Task: estimate the HSE06+BSE result for ordered Sc0.5Al0.5N [#26] (+0.75% strain applied along the [010] axis).
Answer: index of refraction at 589 nm (excitons included) 2.511

Q: What does r²SCAN+rVV10 give for Hg1 Rb2 Te2 [#72]?
A: The shortest Hg–Te bond length is 2.89 Å and the shortest Rb–Hg bond length is 3.63 Å.

Task: estimate the DFT-r2SCAN result for MgPdTe [F-43m].
Answer: real relative permittivity (n² − k²) at 633 nm 11 and imaginary relative permittivity (2nk) at 633 nm 6.1

Q: What does DFT (LDA) give for C16H11BrO [#14] (P = 0.5 GPa)?
A: The hole effective mass (harmonic mean over directions) is 4.261 mₑ.

In the lab, C6H6S6 (P21/c) shows a = 8.111, b = 6.146, c = 10.242 Å (293 K, X-ray diffraction, on the paper's own axes).
Q: What does HSE06+D3 give for C6H6S6 [P21/c] (+0.8% uniaxial strain along [010])?
A: The lattice constant a is 8.087 Å, the b is 6.211 Å, the unit-cell parameter c is 10.30 Å, the ρ is 1.772 g/cc, the nearest-neighbor distance averaged over all atoms is 1.311 Å and the shortest C–X distance (X in the first shell) is 1.084 Å.

Q: What does DFT-r2SCAN give for Ca3 Rh4 Zr1 [#123]?
A: The main component Vzz of the EFG tensor at Zr is 2.85 ×10²¹ V/m², the EFG asymmetry parameter η at the Zr site is 0.00, the magnitude of e²qQ/h at the Zr site is 12.1 MHz and the highest nuclear quadrupole resonance frequency of zirconium is 3.63 MHz.

Q: What does r²SCAN with spin–orbit coupling give for electrons in MgZnSi2As4 [I-4]?
A: The thermoelectric power at 900 K and a carrier density of 1e+18 cm⁻³ is -641 uV/K, the thermoelectric power at 900 K and a carrier density of 1e+19 cm⁻³ is -445 uV/K, the thermoelectric power at 900 K and a carrier density of 1e+20 cm⁻³ is -260 uV/K and the thermoelectric power at 900 K and a carrier density of 1e+21 cm⁻³ is -112 uV/K.

Task: estimate the r²SCAN+U result for F4 Ge1 Mn1 [#31].
Answer: Néel point 3.9 K, magnetic transition temperature (MFA) 20 K, paramagnetic Curie–Weiss temperature -21 K, magnon bandwidth 2.1 meV and maximum magnon velocity 1.2 km/s

Task: estimate the DFT-r2SCAN result for Gd2 O6 W1 [#19].
Answer: shear modulus 61.2 GPa, Young's modulus of elasticity 161 GPa, Poisson ratio (ν) 0.31, ρ 8.15 g/cc, bulk modulus B 142 GPa and universal anisotropy index A^U 0.03

Q: What does r²SCAN+rVV10 give for β-YSF(0001) covered by Heusler Co2MnGe(111)?
A: The closest atomic contact across the interface is 1.91 Å and the interface dipole Δ is -0.524 eV.

Task: estimate the DFT-r2SCAN result for K4 O1 Se1 [#14].
Answer: r2SCAN-calculated gap in the absence of spin-orbit effects 1.65 eV

Q: What does DFT-r2SCAN give for Au3 Ca2 Ga5 [#72]?
A: The interband part of Im ε(ω) at a photon energy of 0.5 eV is 107, the interband part of Im ε(ω) at a photon energy of 0.75 eV is 49, the interband part of Im ε(ω) at a photon energy of 1 eV is 31, the interband part of Im ε(ω) at a photon energy of 1.25 eV is 22, the interband part of Im ε(ω) at a photon energy of 1.5 eV is 19 and the interband part of Im ε(ω) at a photon energy of 2 eV is 15.

Q: What does DFT-r2SCAN give for Cr1 O2 Sn1 [#194] ((11-20) plane strained biaxially by -0.75%)?
A: The electronic DOS in a window of about ±0.2 eV centered on the Fermi energy is 0.100 states/eV per atom, the spin polarization around the Fermi energy is 4.68 %, the maximum local spin moment is 2.621 μB, the strain energy Es is 1.285 meV per atom and the average in-plane stress (σxx + σyy)/2 (tensile > 0) is -2.190 GPa.

Task: estimate the r²SCAN with HSE06's shift result for glassy In0.7Zn0.16Si0.14O1.49 (remark: a learned potential made the glass).
Answer: index of refraction at 633 nm 2.017

Q: What does DFT-r2SCAN give for Pd3 S4 V1 [#215]?
A: The n(Pd 4d) per atom summed over filled states is 9.0, the Pd 4d-band center vs. EF (occupied states) is -3.10 eV, the n(V 3d) per atom summed over filled states is 4.0, the V 3d-band center vs. EF (occupied states) is -2.89 eV, the n(S 3p) per atom summed over filled states is 4.4 and the S 3p-band center vs. EF (occupied states) is -4.35 eV.

Q: What does r²SCAN+rVV10 give for As1 Rh1 Sr2 [#38]?
A: The n(Rh 4d) per atom summed over filled states is 8.9, the Rh 4d-band center vs. EF (occupied states) is -1.92 eV, the n(As 4s) per atom summed over filled states is 1.7, the As 4s-band center vs. EF (occupied states) is -11.05 eV, the n(As 4p) per atom summed over filled states is 4.4 and the As 4p-band center vs. EF (occupied states) is -3.05 eV.

Q: What does DFT-r2SCAN give for Al1 Ca4 Mg3 [#123]?
A: The wavelength of the reflectance dip is 410 nm and the reflectance at the dip is 55 %.

Q: What does DFT-r2SCAN give for BaEuAu2 [Pmn21]?
A: The N_5d(EF) of Ba in states/(eV·Ba atom) is 0.78, the N_5d(EF) of Eu in states/(eV·Eu atom) is 0.74, the N_4f(EF) of Eu in states/(eV·Eu atom) is 0.34 and the N_5d(EF) of Au in states/(eV·Au atom) is 0.036.

In the lab, RhGa (Pm-3m) shows a formation enthalpy of -146.4 kJ/mol (powder, high-temperature direct synthesis calorimetry).
Task: estimate the MS2 result for B2 RhGa [Pm-3m] (remark: doubtful: it includes the strain energy of another functional's geometry).
Answer: ΔEf -0.76 eV atom⁻¹

Task: estimate the OFR2 result for Ir1 Pt1 W2 [#47].
Answer: electronic DOS in a window of about ±0.2 eV centered on the Fermi energy 0.561 states/eV per atom, mean carrier speed at the Fermi energy 4.800 10⁵ m/s and energy relative to the Pmm2 phase 40.56 meV per atom

Task: estimate the DFT-PBEsol result for ordered Ba0.25Ca0.75S [#65] (shear strain of +1.5% between the [001] and [100] directions).
Answer: lowest zone-centre optic mode frequency (negative when imaginary) 87.84 1/cm, mean electronic dielectric constant ε∞ 5.225 and n∞ (orientational average) 2.286

Q: What does r²SCAN with HSE06 band edges give for substitutional vanadium on the Ca site in Ag1 Bi1 Ca2 S4 [#42]?
A: The (1+/2+) level relative to the valence band maximum is 0.12 eV, the (1+/2+) level's depth below the conduction band minimum is 1.19 eV, the (0/1+) level relative to the valence band maximum is 0.51 eV and the donor ionization energy (0/1+) is 0.80 eV.

Task: estimate the r²SCAN+rVV10 result for Cl5 Ga1 In1 Li1 [#15].
Answer: mean Bader atomic volume of lithium 3.9 Å³, mean Bader atomic volume of indium 30.2 Å³, mean Bader atomic volume of gallium 11.0 Å³ and mean Bader atomic volume of chlorine 32.7 Å³

Q: What does DFT-r2SCAN give for a neutral vanadium vacancy in C1 P2 V4 [#189] (Wyckoff site 6k, x = 0.21, y = 0.76, z = 0.5, vanadium-rich growth)?
A: The E_f (unrelaxed) is 2.63 eV.

Q: What does r²SCAN+rVV10 give for cubic lead selenide (100) covered by fcc rhodium(100)?
A: The closest atomic contact across the interface is 2.39 Å.

Q: What does r²SCAN+rVV10 give for C6H12N2O8S3Zn [P21]?
A: The C46 is -1.1 GPa.

Task: estimate the r²SCAN+U+rVV10 result for NaMo6Cl13 [P-1].
Answer: mean Bader atomic volume of sodium 9.6 Å³, mean Bader atomic volume of molybdenum 13.1 Å³ and mean Bader atomic volume of chlorine 29.0 Å³

Task: estimate the DFT-r2SCAN result for Ag1 Ca3 Rh2 [#123].
Answer: bare conduction-electron plasma energy Ep 4.81 eV, minimum unscreened plasma energy over polarizations 4.07 eV, lowest plasmon energy 10.54 eV, quasi-static Q_LSPR (−ε1/ε2) at 633 nm 0.97, solar-weighted absorptance of an optically thick sample 32 % and luminous transmittance of a 10 nm thick film 40 %

Q: What does r²SCAN+rVV10 give for As1 Ba1 Mg1 P1 Sr1 [#36]?
A: The spontaneous polarization is 14.4 μC cm⁻², the switching energy barrier ΔE (upper limit) is 67.0 meV per atom, the upper bound on the polar well depth is 67.0 meV per atom, the upper bound on the ideal switching field is 42.5 MV/cm and the energy difference ΔE (non-polar reference minus polar structure) is 67.0 meV per atom.

Q: What does DFT-r2SCAN give for Al1 Mg1 Zn5 [#62]?
A: The mean Bader atomic volume of magnesium is 7.0 Å³, the mean Bader atomic volume of zinc is 17.8 Å³ and the mean Bader atomic volume of aluminum is 13.8 Å³.

Task: estimate the r²SCAN+rVV10 result for C12H18O2 [#2].
Answer: shortest C–H bond length 1.09 Å and shortest C–O bond length 1.22 Å

Task: estimate the r²SCAN+rVV10 with HSE06 band edges result for a bilayer with MoxW1−xTe2 (x = 0.25) on top of lead iodide (remark: this method failed a lab check: barrier for holes).
Answer: valence band lineup (PbI2 measured from Mo0.25W0.75Te2) -1.96 eV